{"compound": "LaMgGa", "space_group": "P63/mmc, no. 194", "experiment": "LaMgGa (P-62m): volume 25.56 Å³/atom (diffraction)", "method": "hybrid DFT (HSE06)", "average volume per atom [A^3/atom]": 26.0}
{"compound": "MgYNi4", "space_group": "F-43m", "method": "DFT (PBEsol)", "average volume per atom [A^3/atom]": 13.7}
{"compound": "Ca6InGaO2", "space_group": "Fm-3m, no. 225", "system": "2 GPa", "method": "hybrid DFT (HSE06)", "average volume per atom [A^3/atom]": 21.8}
{"compound": "beta-CrAsO4", "method": "r2SCAN+U", "average volume per atom [A^3/atom]": 11.2}